Calculated properties

According to a hybrid's calculation of manganese's light (HSE06 ΔSCF on r²SCAN+U's structure, scaled to measurement), BaZnOS in Cmcm has a Mn²⁺ emission energy of 1.84 eV.